* LaV2Al20 in Fd-3m: revPBE longitudinal wave velocity v<sub>l</sub> 7.06 km s⁻¹, v<sub>T</sub> 4.20 km s⁻¹, T<sub>D</sub> 536 K; vs expt.: Debye temperature = 430 K (CeCr2Al20-type cubic, powder, calorimetric, heat capacity)